CeCuF5 in C2/c, monoclinic by r²SCAN -> atomic volume 15.9 A^3/atom
Sc6IrTeSe in P-62c, hexagonal by GGA-PBEsol -> atomic volume 20.4 A^3/atom
bismuth(III) sulfide (Bi2S3) in R-3c, rhombohedral by LDA -> atomic volume 26.7 A^3/atom [experimental value: Bi2S3 (Pnma): volume = 25.35 Å³/atom (diffraction)]
TiCrGeC in P6_3/mmc, hexagonal, disordered solid solution by r²SCAN -> atomic volume 12.5 A^3/atom
HfTiZn2 in Fm-3m, cubic by vdW-DF3-opt1 -> atomic volume 16.1 A^3/atom
CaIn2SrCl6 in R3, rhombohedral by HSE -> atomic volume 32.8 A^3/atom
Sn2GePb in P-6m2, hexagonal, biaxially strained by -1.6% in the (10-10) plane by r²SCAN -> atomic volume 32.8 A^3/atom
vanadium phosphide (VP) in I4_1md, tetragonal by LDA -> atomic volume 12.7 A^3/atom [experimental value: VP (P63/mmc): volume = 13.62 Å³/atom (diffraction)]
La3Ga6Si5Ge in R3 by HSE -> atomic volume 22.0 A^3/atom
bromine (Br) in Fmmm, orthorhombic by r2SCAN+D3(BJ) -> atomic volume 34.9 A^3/atom [experimental value: Br (Cmce): volume = 32.99 Å³/atom (170 K, diffraction)]
RuNi6Cu in P4/mmm, tetragonal by r2SCAN+rVV10 -> atomic volume 11.0 A^3/atom
Ca2Zn3GaGe4 in P-4m2, tetragonal by r²SCAN -> atomic volume 19.6 A^3/atom
Hg2CdTe2S in Cmc2_1, orthorhombic by HSE06+D3 -> atomic volume 30.2 A^3/atom
Al6NP5 in P3m1, trigonal by HSE -> atomic volume 18.7 A^3/atom
Cs2Na2SeTe in P4mm, tetragonal by LDA -> atomic volume 33.7 A^3/atom
RbPtUS3 in Cmcm, orthorhombic by r²SCAN -> atomic volume 24.8 A^3/atom
ScFe6Sn4Ge2 in P6/mmm by r²SCAN -> atomic volume 15.9 A^3/atom
BaAuAl in P2_13, cubic by r²SCAN -> atomic volume 28.6 A^3/atom
Ta10AlZn in C2/m by PET-OMat-S (machine-learned potential) -> atomic volume 17.7 A^3/atom
BaCa5Ag6 in Cmmm, orthorhombic by r²SCAN -> atomic volume 26.5 A^3/atom
Ag5Au2Sn in Pbam, orthorhombic by r²SCAN -> atomic volume 18.0 A^3/atom
Zr2Cu2GeSiSb2 in P-4m2 by HSE -> atomic volume 18.4 A^3/atom
LaIrGeO in P4/nmm, tetragonal by r²SCAN -> atomic volume 18.5 A^3/atom
C14H9CuN6S in Ama2 by r2SCAN+rVV10 -> atomic volume 10.6 A^3/atom